First-principles data

In experiments on C4H14MoN2S4 (P-1), the volume is 11.95 Å³/atom (293 K, diffraction).
Task: estimate the r²SCAN+rVV10 result for C$_{4}$H$_{14}$MoN$_{2}$S$_{4}$ in P$\bar{1}$, no. 2.
Answer: volume 11.6 Å³/atom